Values from experiment

Sm2Ga9Ru5 (I4/mmm, 32 atoms per cell, 293 K, diffraction) by measurement -> conventional cell volume 513.5 Å³
BaMnGe (P4/nmm, Z = 2, diffraction) by measurement -> conventional cell volume 161.6 Å³
Ba3Sb2O (Pbam, 24 atoms per cell, 293 K, diffraction) by measurement -> conventional cell volume 800.3 Å³
AlFe2B2 (Cmmm, Z = 2, diffraction) by measurement -> conventional cell volume 92.83 Å³
GdCo5 (hexagonal, P6/mmm, Z = 1) by measurement -> conventional cell volume 84.92 Å³
Nd2Zr2O7 (pyrochlore, Fd-3m, 88 atoms per cell) by measurement -> conventional cell volume 1212 Å³
KSn4(PO4)3 (R3c, hexagonal axes, 120 atoms per cell, X-ray diffraction) by measurement -> conventional cell volume 1990 Å³
LaSF (PbClF type, P4/nmm, 6 atoms per cell) by measurement -> conventional cell volume 113 Å³